Crystal & Symmetry & System & experiment & Theory & Remark & Result \\
\hline
Al$_{2}$SrGe$_{2}$ & P-3m1 & - & - & DFT-r2SCAN & - & density of states within about 0.2 eV of the Fermi energy 0.060 states/eV per atom \\
H-phase AlTi$_{2}$C & - & under biaxial strain of +3% in the (0001) plane, other dimensions fixed & - & DFT-PBE & - & density of states within about 0.2 eV of the Fermi energy 0.346 states/eV per atom; strain energy 26.46 meV atom⁻¹; mean in-plane stress σ$_{∥}$ (positive = tensile) 9.565 GPa \\
PdAuInSb & P3m1 & - & - & DFT-PBE & - & density of states within about 0.2 eV of the Fermi energy 0.360 states/eV per atom; ⟨v$_{F}$⟩ 8.251 10⁵ m/s \\
Ti$_{2}$CGe MAX phase & - & uniaxial strain ε = +0.75% along [0001] & - & DFT-PBEsol & doubtful & density of states within about 0.2 eV of the Fermi energy 0.391 states/eV per atom \\
2H-silver & - & at p = 4.5 GPa & Ag (Fm-3m) at ambient pressure: plasma energy = 8.81 eV, plasma energy = 9.1 eV (Drude, interband term separate), plasma energy = 9.2 eV (Drude plasma energy) & DFT (LDA) & - & density of states within about 0.2 eV of the Fermi energy 0.266 states/eV per atom; ⟨v$_{F}$⟩ 13.72 10⁵ m/s; directionally averaged bare plasma frequency 9.435 eV; intraband plasma frequency ω$_{p}$ (E ∥ ab) 9.428 eV; c-axis Drude plasma frequency 9.450 eV; mean ρ$_{0}$ × λ over crystal directions 7.836 10⁻¹⁶ Ω m² \\
TiAl3 & Cmmm & - & - & DFT (LDA) & - & density of states within about 0.2 eV of the Fermi energy 0.546 states/eV per atom; ⟨v$_{F}$⟩ 4.475 10⁵ m/s \\
MgBNi3 & Pm-3m & on the lattice of MgCNi3 & - & DFT (LDA) & - & density of states within about 0.2 eV of the Fermi energy 0.708 states/eV per atom; maximum local spin moment 0.000 μ_B \\
Cu & Fm-3m & -1.5% biaxial strain in the (001) plane & unstrained Cu (Fm-3m): plasma energy = 8.4 eV (300 K, infrared Drude fit), plasma energy = 8.9 eV, plasma energy = 8.8 eV (by fitting optical data) & DFT (LDA) & - & density of states within about 0.2 eV of the Fermi energy 0.276 states/eV per atom; ⟨v$_{F}$⟩ 11.52 10⁵ m/s; directionally averaged bare plasma frequency 9.555 eV; intraband plasma frequency ω$_{p}$ (E ∥ ab) 9.543 eV; c-axis Drude plasma frequency 9.579 eV; mean ρ$_{0}$ × λ over crystal directions 6.253 10⁻¹⁶ Ω m² \\
rhombohedral double perovskite IrLaBa$_{2}$O$_{6}$ & - & lattice fixed to that of Ba$_{2}$LaTaO$_{6}$ & - & DFT-PBE & - & density of states within about 0.2 eV of the Fermi energy 0.363 states/eV per atom; spin polarization around the Fermi energy -86.77 %; maximum local spin moment 1.092 μ_B \\
CsCl-type AuMg & - & uniaxial [001] strain of -2.4%, laterally clamped & - & DFT-PBEsol & - & density of states within about 0.2 eV of the Fermi energy 0.268 states/eV per atom; ⟨v$_{F}$⟩ 13.13 10⁵ m/s; directionally averaged bare plasma frequency 8.910 eV; intraband plasma frequency ω$_{p}$ (E ∥ ab) 8.937 eV; c-axis Drude plasma frequency 8.855 eV; mean ρ$_{0}$ × λ over crystal directions 8.605 10⁻¹⁶ Ω m² \\
HfTi$_{2}$CN$_{2}$ & I4mm & - & - & DFT (LDA) & - & density of states within about 0.2 eV of the Fermi energy 0.312 states/eV per atom \\
Pb$_{3}$NBi & Pm-3m & - & - & LAK & doubtful & density of states within about 0.2 eV of the Fermi energy 0.492 states/eV per atom \\